Calculated properties

tetragonal Mg4AuGe (magnesium gold germanide) (P4/mmm, tetragonal) was studied in DFT (r2SCAN), where its energy of formation equals -0.37 eV per atom. Within DFT (r2SCAN), rhombohedral Sc2Y2GaN5 (scandium yttrium gallium nitride) (R-3m, rhombohedral) is found to have an energy of formation of -1.61 eV per atom. HfTcRhSn (F-43m) was studied in DFT (r2SCAN), where its energy of formation equals -0.65 eV per atom. monoclinic BaZrSnO5 (barium zirconium tin oxide) (C2/c, monoclinic) was studied in MACE-MPA-0 (machine-learned potential), where its energy of formation equals -2.71 eV per atom. Within DFT (r2SCAN), HfTi2O6 (Pca21) is found to have an energy of formation of -3.47 eV per atom. When Ho2O3 (C-type cubic (bixbyite), Ia-3) is measured, the formation enthalpy is -1900 kJ/mol (298 K). Within DFT (r2SCAN), B-Ho2O3 is found to have an energy of formation of -3.92 eV per atom. When CaZrO3 (Pnma) is measured, the formation enthalpy is -1767 kJ/mol (298 K, Kubaschewski's thermochemical tables). tetragonal CaZrO3 (calcium zirconium oxide) (P4/mbm, tetragonal) was studied in DFT (r2SCAN), where its energy of formation equals -3.52 eV per atom. monoclinic Cu2Se2SnTe2Zn (C2, monoclinic) was studied in r²SCAN+rVV10, where its energy of formation equals -0.34 eV per atom. Within AM05, SnIn2GeN4 (I-42m) is found to have an energy of formation of 0.10 eV per atom. Within DFT (r2SCAN), tetragonal La-Ag-Al-Sn compound La2Ag4Al3Sn (P-4m2, tetragonal) is found to have an energy of formation of -0.39 eV per atom. Within LAK, ZrAuGe2 (P4/mmm) is found to have an energy of formation of -0.22 eV per atom. Within SG4, rhombohedral In6GaAlP8 (indium gallium aluminum phosphide) (R3m, rhombohedral) (remark: doubtful: it includes the strain energy of another functional's geometry) is found to have an energy of formation of -0.20 eV per atom.